Simulation summary

Within r2SCAN+rVV10, ordered Rb$_{2.5}$Na$_{0.5}$Bi (P6$_3$/mmc) is found to have a quadrupole coupling size (Bi) of 95.3 MHz and a highest NQR line (Bi) of 15.9 MHz. SrLaNiO$_4$ (I4mm) was studied in r2SCAN+U (remark: metallic, and in good metals electrons carry most of the heat), where its bulk over shear modulus equals 1.90, its longitudinal sound speed equals 6.26 km/s, its transverse sound speed equals 3.48 km/s, its mean sound speed equals 3.88 km/s, its Debye temperature equals 491 K and its minimum lattice thermal conductivity equals 1.3 W/(m K). Experiment gives SrLaNiO4 (tetragonal K2NiF4 type, I4/mmm) a Debye temperature of 405 K (ceramic, calorimetric, low-temperature specific heat below 16 K). Within r2SCAN+rVV10, C$_9$H$_8$N$_2$S (P4$_3$) is found to have a density of 1.48 g/cm³. Cu$_2$SnS$_2$Te (Imm2) (under 12 GPa pressure) was studied in DFT-PBEsol (remark: doubtful: the gap is so narrow that the bands may be crossed or inverted), where its calculated smallest direct gap equals 0.201 eV.